Calculated properties

crystal & symmetry & system & measured & theory & remark & result \\
\hline
potassium bismuth plutonium sulfide (K₄BiPu₃S₈) & R3̄m, #166 & - & - & r²SCAN+rVV10 & - & average QTAIM atomic volume of K 20.9 Å³; average QTAIM atomic volume of Bi 22.3 Å³; average QTAIM atomic volume of Pu 20.8 Å³; average QTAIM atomic volume of S 32.5 Å³ \\
magnesium cadmium zinc telluride (MgCdZn₄Te₆) & P3m1, #156 & - & - & HSE06 hybrid DFT & - & volume per atom 30.8 Å^3/atom \\
Sc-Ir-In compound Sc₅IrIn₄ & P4/mmm, #123 & (110) surface plane, 8.9-Å-thick slab & - & r2SCAN meta-GGA & - & work function Φ 3.91 eV \\
cesium mercury titanium sulfide (Cs₂Hg₃Ti₂S₈) & P1̄, #2 & - & - & r²SCAN+rVV10 & - & electric field gradient Vzz at Cs -3.93 ×10²¹ V/m²; ηQ(Cs) 0.26; Cs quadrupolar coupling magnitude 0.326 MHz; highest Cs NQR frequency 0.069 MHz; electric field gradient Vzz at Ti 1.26 ×10²¹ V/m²; ηQ(Ti) 0.75 \\
vanadium sulfide (VS₂) & R3̄m, #166 & - & - & r²SCAN+rVV10 & - & normalized volume derivative of the magnetic moment, (V/M)(dM/dV) 1.04; bulk modulus under hydrostatic loading 33.0 GPa \\
Am₂O₂Br & C2/m, #12 & - & - & r2SCAN meta-GGA & - & plasma energy ħω_p 0.36 eV; rms Fermi velocity ⟨v_F²⟩^(1/2) 0.53 ×10⁵ m/s; product of electrical resistivity ρ and carrier mean free path λ 231 ×10⁻¹⁶ Ω m²; minimum plasma frequency 0.17 eV; maximum plasma frequency 0.43 eV; resistivity × MFP along the best axis 159 ×10⁻¹⁶ Ω m² \\
strontium dysprosium niobium oxide (Sr₂DyNbO₆) & P2₁/c, #14 & N_O center, reduced coordinates (0.35, 0.23, 0.05), position 4e & - & DD-RSH-CAM & 4f levels left out & (3+/2+) CTL above the VBM 2.23 eV; (3+/2+) CTL below the CBM 3.93 eV \\
wolframite-type MgWO4 & P2/c & neutral O vacancy, site 4g at 0.28 0.39 0.06, O-rich & - & r2SCAN meta-GGA & - & defect formation energy (no ionic relaxation) 5.81 eV; Δμ_tot 0.0 μ_B \\
Fe-Ni compound FeNi₂ & Immm, #71 & - & FeNi2 (alloy, Fm-3m): saturation moment per atom = 1.444 μB (2 K, SQUID) & r²SCAN + spin-orbit coupling & - & spin magnetization μ₀M 1.48 T \\
AsI₃F₆ & P1̄, #2 & - & volume = 24.08 Å³/atom (diffraction) & r²SCAN+rVV10 & - & volume per atom 22.1 Å^3/atom \\
Mg-Ag-Al compound Mg₆AgAl₂ & P6̄2m, #189 & - & - & r2SCAN meta-GGA & - & elastic stiffness C11 99.6 GPa; elastic stiffness C12 36.1 GPa; elastic stiffness C13 36.4 GPa; elastic stiffness C33 65.8 GPa; elastic stiffness C44 21.5 GPa \\
Ti-Nb-Ga compound TiNb₂Ga₄ & I4/mmm, #139 & W_Ti center, 1 in every 4 substituted & - & GGA-PBEsol & - & density of electronic states g(E) within roughly 0.4 eV on either side of the Fermi level 0.472 states/eV per atom \\
BaSnRuO6 & P-31c & - & - & r2SCAN meta-GGA & - & conduction-band effective mass parallel to the ab plane 5.9 m_e; electron mass parallel to the c-axis 26 m_e \\
calcium lanthanum iron carbide (CaLa₂Fe₃C₆) & Amm2, #38 & u: 7.8, j: 0.92, double counting: fixed, bands: r2scan, kelvin: 600 & - & r²SCAN+DMFT at 600 K with U = 7.8 eV, J = 0.92 eV and a fixed double counting, paramagnetic & - & gap in the paramagnetic DMFT spectral function 0.0 eV; largest long-lived local moment along one axis in paramagnetic DMFT 0.93 μ_B; maximum root-mean-square z component of the instantaneous local moment in DMFT 1.98 μ_B \\
Nb2SnC MAX phase & P63/mmc & - & - & r2SCAN meta-GGA & - & mean αL (1000 K) 8.6 ×10⁻⁶ K⁻¹; mean αL (1300 K) 8.6 ×10⁻⁶ K⁻¹ \\
CaAgAu2Zn4 & R-3m & - & - & r2SCAN meta-GGA & - & formation energy per atom -0.27 eV atom⁻¹ \\
zirconium indium carbide (Zr₄InC₃) & P6₃/mmc, #194 & spin-orbit: if heavy & - & r2SCAN meta-GGA & - & minimum over directions of the phonon-limited resistivity ρ at 300 K (r2SCAN, with SOC correction if any) 17.10 μΩ cm; resistivity along the most resistive direction divided by that along the least resistive (r²SCAN, any spin-orbit correction included) 4.73; phonon contribution to the resistivity at 77 K from Ziman's formula with the r2SCAN functional and any spin-orbit coupling (SOC) correction 2.96 μΩ cm; temperature coefficient of the phonon-limited resistivity at 300 K (r2SCAN, with any spin-orbit correction) 0.410 % per K; electron Drude lifetime τD at T = 300 K from r2SCAN, with spin–orbit correction if any 22.3 fs; ħω_p (r2SCAN, incl. any SOC correction) 3.08 eV \\
Mo₃Si(100)/BaTiF₆(011̄2) & - & - & - & r²SCAN+rVV10 & - & minimum interfacial distance 2.27 angstrom; interface dipole 0.45 eV \\
Co-Cu compound CoCu & R3̄m, #166 & - & - & r²SCAN + spin-orbit coupling & - & orbital contribution to the Co magnetic moment with spins oriented along the c axis 0.077 μ_B; orbital magnetic moment of cobalt with spins along the a axis 0.075 μ_B \\
Ba-Rh-Pt compound Ba₆RhPt₂ & Pnnm, #58 & - & - & r2SCAN meta-GGA & - & Ba 5p orbital occupancy per atom 6.0; barycentre of the filled part of the Ba 5p band referenced to the Fermi energy -13.93 eV; Rh 4d orbital occupancy per atom 9.1; barycentre of the filled part of the Rh 4d band referenced to the Fermi energy -1.55 eV; Pt 5d orbital occupancy per atom 9.5; barycentre of the filled part of the Pt 5d band referenced to the Fermi energy -2.74 eV \\
Sr-Ag-Ga compound SrAg₂Ga₆ & Immm, #71 & - & - & r2SCAN meta-GGA & - & electric field gradient Vzz at Sr -3.06 ×10²¹ V/m²; ηQ(Sr) 0.56; Sr quadrupolar coupling magnitude 22.6 MHz; highest Sr NQR frequency 3.67 MHz; electric field gradient Vzz at Ag -4.37 ×10²¹ V/m²; ηQ(Ag) 0.74 \\
Ir-Cu-Zn compound IrCu₄Zn₄ & I4/mmm, #139 & - & - & r2SCAN meta-GGA & - & bandwidth of hyperbolic dispersion 0.00 eV; mean imaginary part of the interband dielectric function from 800 to 2500 nm 34 \\
LuO₃H₃ & R3̄, #148 & - & - & r2SCAN meta-GGA & - & mean Bader effective charge QB of Lu 2.28 e; mean Bader effective charge QB of O -1.36 e; mean Bader effective charge QB of H 0.60 e \\
Ag₂RbAsS₄ & I222, #23 & - & - & r²SCAN+rVV10 & - & nearest-neighbour bond length d(As–S) 2.18 angstrom; nearest-neighbour bond length d(Ag–S) 2.48 angstrom; nearest-neighbour bond length d(Rb–S) 3.28 angstrom \\
lithium copper neptunium sulfide (Li₂Cu₂NpS₄) & C2/m, #12 & - & - & r2SCAN meta-GGA & - & nearest-neighbour bond length d(Cu–S) 2.29 angstrom; nearest-neighbour bond length d(Li–S) 2.56 angstrom; nearest-neighbour bond length d(Np–S) 2.69 angstrom \\
Ni-Ga-Al compound Ni₂Ga₂Al & P3̄m1, #164 & - & - & r2SCAN meta-GGA & - & highest phonon energy ħω_max 46 meV \\
Ta-Ru compound Ta₃Ru₂ & P4/mmm, #123 & - & - & r2SCAN meta-GGA & - & Curie temperature 161 K; magnetic transition temperature (MFA) 236 K; Weiss constant θ 236 K; bandwidth of the spin-wave dispersion 283 meV \\
strontium palladium fluoride (SrPdF₄) & I4/mcm, #140 & - & - & r²SCAN + spin-orbit coupling & The undoped crystal's own electrons and holes change the coefficient by 10 μV/K or more up to 10¹⁸ per cm³ at 900 K, and the second set's often at heavier doping and lower temperature too. Those values hang on the gap, and on giving electrons and holes the same relaxation time. r2SCAN usually makes a gap too narrow. HSE06 gives these bands a gap of 3.58 eV; The holes are so heavy that they may hop rather than move in bands, which the calculation assumes & thermoelectric power of the undoped crystal at 900 K with density-of-states scattering -928 μV K⁻¹ \\
InₓCa₁₋ₓTe (x = 0.233) & Fm3̄m, #225 & randomly mixed alloy & - & r²SCAN+rVV10 & - & enthalpy of mixing 52.1 meV atom⁻¹; regular-solution coefficient of the mixing energy 0.582 eV per shared site; crystallographic density Dx 4.85 g/cm3; excess volume relative to Vegard's law 1.0 % \\
Bi₄P₆Se₁₈ & P1̄, #2 & Sb_Se center, Wyck. 2i, x/a = 0.39, y/b = 0.83, z/c = 0.93 & - & r²SCAN+rVV10 with HSE06 band edges & further charges may be stable & photoluminescence linewidth at 300 K for recombination of a conduction-band electron with the defect in charge state 0 0.32 eV \\
Ta3NbC & C2/m & (110) surface, 6.3 Å film & - & HSE12s & doubtful: it includes the strain energy of another functional's geometry & surface energy per unit area 3.42 J/m^2 \\
strontium silicide (SrSi₆) & Cmcm, #63 & - & - & r2SCAN meta-GGA & - & shear modulus μ 55.4 GPa; Young modulus 135 GPa; transverse contraction ratio 0.22; crystallographic density Dx 3.15 g/cm3; bulk modulus under hydrostatic loading 80.2 GPa; elastic anisotropy index Aᵁ 0.16 \\